DFT results

DFT-LDA run on cubic potassium niobate, uniaxial strain ε = -1% along [001] finished: cell volume per atom = 12 Å^3/atom; vs measured: unstrained KNbO3 (P4mm): volume 12.98 Å³/atom (diffraction)
r2SCAN+U+rVV10 run on Ni6Nb2Mo2O17 (R32) finished: cell volume per atom = 12 Å^3/atom
r2SCAN meta-GGA run on AgUO4 (Cmmm) finished: cell volume per atom = 14 Å^3/atom
r2SCAN+rVV10 run on Y6RhTe2 (P-62m) finished: cell volume per atom = 27 Å^3/atom
DFT (PBEsol) run on ZrPt5 (Cmmm) finished: cell volume per atom = 16 Å^3/atom
optB88-vdW run on ICl (P21/c) finished: cell volume per atom = 34 Å^3/atom; vs measured: volume 35.72 Å³/atom (diffraction)
r2SCAN+rVV10 run on Ba2BiInSe5 (Cmc2_1) finished: cell volume per atom = 30 Å^3/atom; vs measured: volume 30.29 Å³/atom (293 K, diffraction)
r2SCAN meta-GGA run on Hf2ZrZn (P4mm) finished: cell volume per atom = 20 Å^3/atom